ZrSi2 (Cmcm), at 12 GPa / MS-PBEl / cell volume per atom 15.4 Å³/atom [lab value: ZrSi2 (Cmcm) at ambient pressure: volume 16.71 Å³/atom (diffraction)]
Sn₂Pb₃SSe₄ (#160) / HSE06 / calculated Eg^dir 0.350 eV
As₂SeS₂ (#14), hydrogen interstitial defect, at the chemical potential limit most favorable to the defect / r2SCAN+rVV10 with HSE06 band edges / formation energy in the +1 charge state with the Fermi level at the valence band maximum 0.08 eV / formation energy in the -1 charge state with the Fermi level at the valence band maximum 2.76 eV
WH (#194), p-type carriers / r2SCAN with spin–orbit coupling (remark: The undoped crystal's own electrons and holes change the coefficient by 10 μV/K or more up to 10²¹ per cm³ at 300 K, up to 10²¹ at 600 K and up to 10²¹ at 900 K, and the second set's often at heavier doping and lower temperature too. Those values hang on the overlap, and on giving electrons and holes the same relaxation time. r2SCAN can close a real gap) / Seebeck coefficient at room temperature and a carrier concentration of 1e+18 cm⁻³ 0 μV K⁻¹ / Seebeck coefficient at room temperature and a carrier concentration of 1e+19 cm⁻³ 0 μV K⁻¹ / Seebeck coefficient at room temperature and a carrier concentration of 1e+20 cm⁻³ 1 μV K⁻¹ / Seebeck coefficient at room temperature and a carrier concentration of 1e+21 cm⁻³ 3 μV K⁻¹
BiPd₈Te₂ (#8) / r²SCAN / ρλ along the worst axis 25.0 ×10⁻¹⁶ Ω m²
LaNi2Au (Pmma) / r²SCAN / unscreened Drude ħω_p 3.29 eV / lowest bare plasma energy over all polarisations 3.24 eV / lowest plasmon excitation energy 11.57 eV / plasmonic figure of merit −ε′/ε″ at 633 nm 0.09 / solar absorptance of an opaque sample 41 % / daylight transmittance of a 10 nm film 24 %
Zr₅Sb₃ (#62), (001) face, a half-occupied layer of Sb termination above Zr and, on the other side, a half-occupied layer of Sb termination above Sb / r²SCAN / mean surface energy γ 1.50 J/m^2 / mean direction-averaged surface stress (tensile positive) 1.2 N/m
CuCaSbTe₃ (#11) / r2SCAN+rVV10 / Pugh ratio (K/G) 2.34 / vl 3.28 km/s / transverse sound velocity 1.71 km/s / Debye-averaged speed of sound 1.92 km/s / Debye temperature θD 186 K / minimum lattice thermal conductivity 0.40 W/(m·K)